First-principles data

Task: estimate the HSE06 result for orthorhombic Cs3F2O3P in Fmm2, no. 42.
Answer: theoretical band gap 6.27 eV

Task: estimate the DD-RSH-CAM result for N on O's site in Hf2ON2 in P1 (site 1a at 0.24 0.78 0.74) (remark: further charges may be stable).
Answer: (0/−) level relative to the valence band maximum 0.62 eV and (0/−) level's depth below the conduction band minimum 2.92 eV

Q: What does PET-OMAD-S (machine-learned potential) give for monoclinic ordered Ba0.25Sr0.75ZnIn in Pm, no. 6?
A: The transverse elastic wave velocity in the polycrystal is 1.921 km/s and the elastic-constant Debye temperature TD is 213.7 K.

Task: estimate the r2SCAN+rVV10 result for monoclinic BrClHNa3 in P2_1/m, no. 11.
Answer: distance to the convex hull 95 meV/atom, cohesive energy 2.74 eV atom⁻¹ and calculated density 2.13 g/cm³

Task: estimate the r2SCAN result for hexagonal Si3Yb5 in P6_3/mcm, no. 193.
Answer: unsigned on-site spin magnetic moment (Yb, w/ SOC) 0.21 μ_B and net spin moment μS from a spin-orbit calculation 0.92 μB per formula unit

Q: What does evGW0@PBEsol give for monoclinic ClRhTe in C2/m, no. 12?
A: The theoretical direct band gap is 1.308 eV.
Experimentally, it has a band gap of 0.7 eV (295 K, transmission EELS excitation onset).

Task: estimate the r2SCAN result for orthorhombic AlFeTa in Imma, no. 74.
Answer: max. atomic-sphere spin moment ms 2.25 μ_B and ΔE (lowest non-altermagnetic order minus lowest altermagnetic order) -172 meV per magnetic atom

Q: What does PBEsol give for InVO4 in Cmcm?
A: The lowest ω_opt(Γ) (< 0 if imaginary) is 101.8 cm-1, the average lattice thermal conductivity at 300 K is 10.48 W/(m K) and the mean phonon thermal conductivity κph at 300 K, excluding phonon-isotope scattering is 10.50 W/(m K).

Q: What does HSE06 give for CdHg2In3Sb3Te3 in Cm?
A: The atomic volume is 35.2 A^3/atom.

Q: What does r2SCAN and r2SCAN+rVV10 give for defect stannite zinc indium selenide in I-42m, no. 121?
A: The ε(0) is 10.4.

Task: estimate the r2SCAN result for hexagonal GaNbRh in P-6m2, no. 187.
Answer: Vzz at the Nb nucleus -6.88 ×10²¹ V/m², asymmetry parameter η of the Nb EFG tensor 0.00, magnitude of the Nb quadrupole coupling constant 53.2 MHz, highest Nb NQR frequency 8.87 MHz, Vzz at the Rh nucleus 3.67 ×10²¹ V/m² and asymmetry parameter η of the Rh EFG tensor 0.00

Task: estimate the r2SCAN result for tetragonal Au2BiZn2 in I4/mmm, no. 139.
Answer: Vzz at the Zn nucleus 0.44 ×10²¹ V/m², asymmetry parameter η of the Zn EFG tensor 0.00, magnitude of the Zn quadrupole coupling constant 1.30 MHz, highest Zn NQR frequency 0.389 MHz, Vzz at the Bi nucleus -4.55 ×10²¹ V/m² and asymmetry parameter η of the Bi EFG tensor 0.00

Q: What does LAK give for Ag2RuBr6 in Fm-3m (on the lattice of K2RuBr6)?
A: The density of states within about 0.2 eV of the Fermi energy is 0.519 states/eV per atom, the spin polarisation in the vicinity of the Fermi level is -100 % and the largest local spin magnetic moment μ_spin is 1.470 μ_B.

Task: estimate the r2SCAN result for triclinic FO4RhS in P-1, no. 2.
Answer: phonon cutoff frequency 1190 cm-1, highest Γ-point LO phonon wavenumber 1171 cm-1, phonon band center 490 cm-1, ΘD from the first moment of the phonon DOS 941 K, width of the widest forbidden frequency range between phonon bands 297 cm-1 and zero-point energy (ZPE) 91.2 meV/atom

Task: estimate the r2SCAN+rVV10 result for hexagonal NaNbO2 in P6_3/mmc, no. 194.
Answer: atomic volume 10.8 A^3/atom
Measurements on it find a volume of 11.01 Å³/atom (diffraction).

Q: What does PET-OMat-S+D3(BJ) (machine-learned potential) give for trigonal ordered In1.5Ga0.5BP3 in P3m1, no. 156?
A: The lowest ω_opt(Γ) (< 0 if imaginary) is 30.09 cm-1.